Simulation summary

Calculations on CoRh6Ga5 [Immm] with r²SCAN yield a site-resolved magnetic moment (Co) of 2.13 μB.

Calculations on Ba4O6Pt [R-3c] with HSE06 yield an electronic part of the relative permittivity (εel) of 4.26, a real part of the refractive index of 2.06, a birefringence magnitude of 0.049, a sub-bandgap reflectance of 0.121 and an electronic polarizability of 23.9 Å³ per formula unit.

With HSE06, we obtain for Ca3V2O8 [C2/m] (-0.75% uniaxial strain along [010]) a theoretical Eg^dir of 5.231 eV. Measurements on unstrained Ca3V2O8 (R3c) find a band gap of 3.55 eV (powder, UV-vis diffuse reflectance).

Calculations on RbMoSeO6 [P312] (on the lattice of RbMoTeO6) with LDA+SOC yield an average DOS within approximately ±0.2 eV of the Fermi level of 0.185 states/eV per atom.

With HSE06, we obtain for a neutral missing arsenic atom (v_As) in AsSe3Tl [P2_1] (vs. pure elements, 40 atoms/cell) (remark: doubtful: it includes the strain energy of another functional's geometry) a defect formation enthalpy ΔHf of 1.3 eV.

Calculations on Er3S8Tl3U [R-3m] with r2SCAN+rVV10 (remark: 4f levels left out) yield a distance to the convex hull of 27 meV atom⁻¹, a crystal density of 6.61 g/cm3 and a total magnetization excluding 4f moments of 2 μB per formula unit.

With HSE06 + spin-orbit coupling, we obtain for Ca3F2Sn [Cmcm] a Seebeck coefficient α at 900 K without doping of -522 μV/K.

With r2SCAN+D3(BJ), we obtain for a nanosheet of SSe3Sn2 [R-3m] (2-layer) a cleavage energy of 0.3 J m⁻².

With PBEsol, we obtain for Nb2O12Sc5 [C2/m] (in the La5Nb2O12 lattice) a lowest q = 0 optical phonon frequency ν_opt (minus sign if imaginary) of -95.80 cm^-1.

Calculations on a neutral boron interstitial (B_i) in AlAu2Y3 [P4/mmm] (vs. pure elements, 24 atoms/cell) with TM (remark: doubtful: it includes the strain energy of another functional's geometry) yield a defect formation enthalpy ΔHf of 0.7 eV.

With r²SCAN, we obtain for Mn2Si [I4/mmm] a worst-axis ρ0λ of 69.6 ×10⁻¹⁶ Ω m².

Calculations on LaAs3 [C2/m] with r²SCAN yield an unscreened plasma frequency of 4.22 eV, a square root of the mean-square Fermi velocity of 7.16 ×10⁵ m/s, a product of electrical resistivity ρ and carrier mean free path λ of 20.7 ×10⁻¹⁶ Ω m², a smallest intraband plasma frequency of 1.55 eV, a Drude plasma energy (maximum over directions) of 5.39 eV and a resistivity scaling figure of merit ρλ for the best axis of 12.8 ×10⁻¹⁶ Ω m².

Calculations on CuRuZn2 [Fm-3m] with PET-OMat-S (machine-learned potential) yield an atomic volume of 13 A^3/atom.

With optB86b-vdW, we obtain for Ta4IrCu3 [Pmmm] (+2.25% uniaxial strain along [010]) an average DOS within approximately ±0.2 eV of the Fermi level of 0.742 states/eV per atom.

Calculations on CoFeO5P [Pnma] with r2SCAN+U shifted to the HSE06 gap yield a direct absorption onset at α = 1 μm⁻¹ of 3.31 eV, a theoretical absorption onset relative to the band gap of 0.12 eV, a direct absorption onset at α = 10 μm⁻¹ of 3.47 eV, a direct absorption coefficient at 589 nm of 0.00 per μm and an ideal solar cell efficiency η (thickness L = 0.5 μm, direct absorption) of 2.3 %.

Calculations on Ir4MgSc5 [P4/mmm] with TM yield an average DOS within approximately ±0.2 eV of the Fermi level of 0.330 states/eV per atom.